Computed values

At the DFT-LDA level, B19 WIr in Pmma (+2.25% shear strain between [001] and [010]) shows a calculated band gap of 0.00 eV.

According to GW (G0W0@PBE), zinc-blende BAs (biaxial ε_∥ = +3%, (001) plane) has a calculated band gap of 1.11 eV. In the lab, unstrained BAs (cubic (zinc blende), F-43m) shows a band gap of 1.82 eV (single crystal, 300 K, UV-visible absorption).

At the rev-vdW-DF2 level, WVS2Se2 in P-6m2 shows a calculated band gap of 0.00 eV.

According to r2SCAN+D4, cubic SCl5F in P-43m has a calculated band gap of 2.21 eV.

According to HSE, monoclinic Sr2HfZrO6 in P21/c has a calculated band gap of 5.55 eV.

At the HSE03 level, a sheet of TiZr2S6 (-1.2% uniaxial strain in its plane, at right angles to a shortest lattice vector) shows a calculated band gap of 1.12 eV.

According to HSE, Rb2KLuF6 in P21/c has a calculated band gap of 8.47 eV.

At the DD-r2SCANH level, cubic Ca3Sc2Ti3O12 in Ia-3d shows a calculated band gap of 6.86 eV.